- monoclinic Y2MgZn4 in C2/m, No. 12, (0 1 0) face, Y2MgZn4 termination above Y2MgZn4: DFT (r2SCAN) surface energy 1.27 J m⁻²
- monoclinic Ga2GeCl8 in C2/m, No. 12: hybrid DFT (HSE06) calculated minimum direct band gap 4.81 eV, calculated band gap in the presence of spin-orbit coupling 4.57 eV
- cubic CuAgZn2 in Fm-3m, No. 225: PET-OMAD-S (machine-learned potential) (remark: without LO-TO splitting) highest Γ-point phonon frequency 182 cm⁻¹
- HfRh4Zn2Si in P4/mmm: DFT (r2SCAN) elastic stiffness C11 323 GPa, elastic stiffness C12 142 GPa, elastic stiffness C13 186 GPa, elastic stiffness C33 267 GPa, elastic stiffness C44 96.5 GPa, elastic stiffness C66 121 GPa
- YbPdH3 in Pm-3m: DFT (r2SCAN) calculated band gap in the presence of spin-orbit coupling 0.00 eV
- YMg4Ag in Pmma: DFT (r2SCAN) shortest Mg–Ag bond length 2.70 angstrom, shortest Y–Ag bond length 3.07 angstrom
- C12H12S4 in P21/c: HSE06+D3(BJ) calculated energy band gap 2.37 eV
- rhombohedral SrPt3 in R-3m, No. 166: DFT (r2SCAN) Sr-4d N(EF) per eV per Sr atom 0.12, Pt-5d N(EF) per eV per Pt atom 0.58
- monoclinic CH3Br in P21/c, No. 14: DFT (LDA) calculated energy band gap 4.00 eV
- orthorhombic NbRh6In5 in Cmmm, No. 65: DFT (r2SCAN) resistivity–mean free path product along the worst axis 46.9 ×10⁻¹⁶ Ω m²
- hexagonal ZrCr6Ge6 in P6/mmm, No. 191, neutral V(Ge) defect (site 1 of 3), 39 atoms per supercell, pure elements as reference: DFT (LDA) (remark: doubtful: it includes the strain energy of another functional's geometry) ΔEf 3.04 eV
- orthorhombic Ba2(CO3)F2 in Pbcn, No. 60: DFT (r2SCAN) root-mean-square displacement of Ba along one axis at 0 K 0.038 angstrom, root-mean-square displacement of C along one axis at 0 K 0.055 angstrom, root-mean-square displacement of O along one axis at 0 K 0.068 angstrom, root-mean-square displacement of F along one axis at 0 K 0.067 angstrom
- tetragonal Cu2MgMnS4 in I-42m, No. 121: DFT (r2SCAN) elastic stiffness C11 83.1 GPa, elastic stiffness C12 66.9 GPa, elastic stiffness C13 62.6 GPa, elastic stiffness C33 85.8 GPa, elastic stiffness C44 25.9 GPa, elastic stiffness C66 29.3 GPa
- rhombohedral Cd6ZnS2Se5 in R3m, No. 160, under biaxial strain of -3.6% in the (0001) plane: DFT (r2SCAN) unit-cell edge length a 4.082 angstrom, lattice parameter c 75.26 angstrom, density 5.498 g cm⁻³, average distance from each atom to its closest neighbor 2.539 angstrom, shortest bond length from Se to its first coordination sphere 2.436 angstrom, largest Se–ligand distance in the first coordination shell 2.635 angstrom
- cubic MnRuRhSn in F-43m, No. 216: DFT (r2SCAN) real part of the dielectric function at 633 nm 7.7, imaginary permittivity ε″ at 633 nm 18
- rhombohedral LiRhSe2 in R-3m, No. 166: DFT (PBEsol) polycrystalline shear wave velocity 2.040 km/s, Debye temperature from elastic wave velocities 259.5 K
- monoclinic MnBO3 in C2/c, No. 15: r²SCAN+U and HSE06 static dielectric constant κ 9.7
- cubic BeCd3S4 in P-43m, No. 215: DFT (r2SCAN) lowest zone-center optical phonon frequency (negative if imaginary) 56.53 cm⁻¹, ε∞ (isotropic average) 5.426, polarization-averaged long-wavelength refractive index 2.329, refractive index difference ne − no 0.000
- AgMnInTe3 in P1: DFT (r2SCAN) E_f -0.44 eV/atom
- cubic Co (cobalt) in Im-3m, No. 229: DFT (r2SCAN) D(E) averaged from about 0.2 eV below to about 0.2 eV above EF 0.932 states/eV per atom, average Fermi velocity 5.019 10⁵ m/s, spin polarisation of the electronic states near the Fermi level -71.61 %, largest on-site spin moment 2.035 μ_B, ΔE relative to Pm-3n -93.79 meV per atom [lab value: Co (Im-3m): ordered moment 1.7 μB (film, for Co)]
- AuIn2 in Fm-3m: DFT (r2SCAN) calculated energy band gap 0.00 eV [lab value: band gap 0 eV (a metal, no gap)]
- orthorhombic Ba2Sr3Ca9 in Immm, No. 71: DFT (r2SCAN) Ba quadrupolar asymmetry parameter ηQ 0.15
- orthorhombic Y2TiO3(O2)2 in Immm, No. 71: r²SCAN+rVV10 E_f -2.82 eV/atom
- melt-quenched amorphous Se0.55Te0.26Ge0.19: r²SCAN+rVV10 (remark: a learned potential made the glass; this method failed its lab check; its conductivities tend to be low) kAF (T = 100 K) 0.118 W/mK, kAF (T = 150 K) 0.124 W/mK, kAF (T = 200 K) 0.126 W/mK, kAF (T = 250 K) 0.127 W/mK, kAF (T = 400 K) 0.128 W/mK, kAF (T = 500 K) 0.128 W/mK
- orthorhombic KCuUSe3 in Cmcm, No. 63: r²SCAN+rVV10 density 6.14 g cm⁻³
- S in P3221: r²SCAN and r²SCAN+rVV10 maximum Pockels coefficient r_max 0.29 pm/V, maximum electro-optic figure of merit n³r 2.58 pm/V, highest n³r normalized by the relative permittivity in the field direction 0.64 pm/V
- trigonal SiO2(10-10)/NaAlF4(010): r²SCAN+rVV10 minimum atom–atom distance between film and substrate 1.72 angstrom
- orthorhombic Ge2Si in Imm2, No. 44: DFT (PBEsol) lowest zone-center optical phonon frequency (negative if imaginary) 84.62 cm⁻¹, Tr(κL)/3 at room temperature 49.67 W/mK, average κL at room temperature (isotopically pure) 56.84 W/mK
- BaCa4Te5 in C2/m, holes: r²SCAN with spin–orbit coupling thermoelectric power at 900 K and a carrier density of 1e+19 cm⁻³ 407 μV K⁻¹, thermoelectric power at 900 K and a carrier density of 1e+20 cm⁻³ 217 μV K⁻¹, thermoelectric power at 900 K and a carrier density of 1e+21 cm⁻³ 68 μV K⁻¹
- tetragonal Zn3Fe2In4Te12 in I-42m, No. 121: r²SCAN+rVV10 largest atom-resolved magnetic moment 3.43 μ_B, μ0M 0.00 T, energetic preference for ferromagnetism over the lowest-lying alternative ordering -398 meV per magnetic atom
- Ge7Si25 in P1, (010) surface, ending in Ge2Si6 over Ge2Si6 and GeSi7, from the bulk band edges: DFT (r2SCAN) conduction band minimum below the vacuum level 4.31 eV
- cubic V6NiIr in Pm-3, No. 200: DFT (r2SCAN) occupation n_3d per V atom 4.0, V 3d-band center vs. EF (occupied states) -1.90 eV, occupation n_3d per Ni atom 8.7, Ni 3d-band center vs. EF (occupied states) -2.68 eV, occupation n_5d per Ir atom 7.8, Ir 5d-band center vs. EF (occupied states) -4.18 eV